compound & space group & case & functional & remark & result & expt. \\
\hline
CuHg₂AlSe₄ & I4̄, #82 & cell parameters taken from CuHg₂AlS₄ & DFT-HSE06 & - & calculated smallest valence-to-conduction band gap at the same k-point 1.300 eV & - \\
Ca₂Mg₂SiGe & Pmc2₁, #26 & - & B3LYP & doubtful & calculated smallest valence-to-conduction band gap at the same k-point 0.924 eV; median energy of optical transitions 3.344 eV & - \\
CsNaTeBr₄Cl₂ & C2, #5 & - & DFT-HSE06 & - & calculated smallest valence-to-conduction band gap at the same k-point 3.539 eV & - \\
CsRbPdH2 & R3m & - & N12 & - & calculated smallest valence-to-conduction band gap at the same k-point 2.222 eV & - \\
ε-indium monoselenide & - & - & HSE12s & - & calculated smallest valence-to-conduction band gap at the same k-point 1.266 eV & band gap = 1.31 eV (4 K, near-band-edge photoluminescence peak) \\
SrCdSn₂P₄ & I4̄, #82 & - & CAM-B3LYP & - & calculated smallest valence-to-conduction band gap at the same k-point 3.294 eV & - \\
Sr₄TiGeO₈ & Cmmm, #65 & - & DFT-HSE06 & - & calculated smallest valence-to-conduction band gap at the same k-point 4.640 eV & - \\
thallium hexafluoroantimonate (TlSbF₆) & R3̄, #148 & - & DFT-HSE06 & - & calculated smallest valence-to-conduction band gap at the same k-point 5.529 eV; reciprocal of the direction-averaged inverse hole effective mass 3.585 m_0 & - \\
hafnium germanate (HfGeO₄) & Cmmm, #65 & ε_biax = -2.4% in the (100) plane & DFT-HSE06 & - & calculated smallest valence-to-conduction band gap at the same k-point 3.520 eV; median energy of optical transitions 12.39 eV; E(ε) − E(0) 23.44 meV atom⁻¹; ⟨σ∥⟩ (tension positive) -14.92 GPa & - \\
BiAlO₃ & R3̄c, #167 & - & DFT-HSE06 & - & calculated smallest valence-to-conduction band gap at the same k-point 3.693 eV & - \\
AuGaO₂ & R3̄m, #166 & at 5 GPa & DFT-HSE06 & - & calculated smallest valence-to-conduction band gap at the same k-point 2.885 eV & - \\
TlHPbF₆ & P1, #1 & - & DD-r2SCANH & - & calculated smallest valence-to-conduction band gap at the same k-point 4.257 eV & - \\
Ca2MgMoO6 & P-1 & on the lattice of Sr2MgMoO6 & DFT-HSE06 & - & calculated smallest valence-to-conduction band gap at the same k-point 3.640 eV; median energy of optical transitions 8.552 eV & - \\
Ga2AlAs3 & I-4m2 & - & GW (G0W0 from r2SCAN) & - & calculated smallest valence-to-conduction band gap at the same k-point 1.977 eV & - \\
stannite copper zinc silicon sulfide & I4̄2m, #121 & ε_biax = -0.8% in the (110) plane & DFT-r2SCAN & - & calculated smallest valence-to-conduction band gap at the same k-point 1.685 eV & unstrained Cu2ZnSiS4 (wurtz-stannite, Pmn21): smallest direct gap = 3.39 eV (single crystal, E perpendicular to c, extrapolated to 0 K, piezoreflectance) \\
CsCuSe & P63/mmc & on the lattice of TlCuSe & DFT-HSE06 & - & calculated smallest valence-to-conduction band gap at the same k-point 2.160 eV & - \\
C₅H₁₄ClN₃ & P2₁/c, #14 & at 6 GPa & DSH & - & calculated smallest valence-to-conduction band gap at the same k-point 7.778 eV & - \\
CdZn₄S₃Te₂ & R3m, #160 & at 2 GPa & vdW-DF-cx & - & calculated smallest valence-to-conduction band gap at the same k-point 0.334 eV & - \\
Cu₂HgSnTe₄ & I4̄2m, #121 & strained +1.5% in shear between [110] and [001] & DFT-HSE06 & - & calculated smallest valence-to-conduction band gap at the same k-point 0.355 eV & - \\
double perovskite Sr₂YSbO₆ & - & (010) facet, slab thickness = 11.7 Å & DFT-HSE06 & - & calculated smallest valence-to-conduction band gap at the same k-point 3.900 eV & - \\
Pb₂SnSTe₂ & P3̄m1, #164 & (112̄0) facet, slab thickness = 8.8 Å & DFT-HSE06 & - & calculated smallest valence-to-conduction band gap at the same k-point 1.383 eV & - \\
PbZnS₂ & R3̄m, #166 & at 1.5 GPa & vdW-DF & - & calculated smallest valence-to-conduction band gap at the same k-point 1.103 eV & - \\
C5H4Br2OS2 & C2/c & - & HSE06+D3(BJ) & - & calculated smallest valence-to-conduction band gap at the same k-point 3.673 eV; reciprocal of the direction-averaged inverse hole effective mass 1.137 m_0 & - \\
SrCaHf₂N₄ & P4mm, #99 & +1.6% equibiaxial strain in (001), other strain components zero & DFT-HSE06 & - & calculated smallest valence-to-conduction band gap at the same k-point 2.635 eV & - \\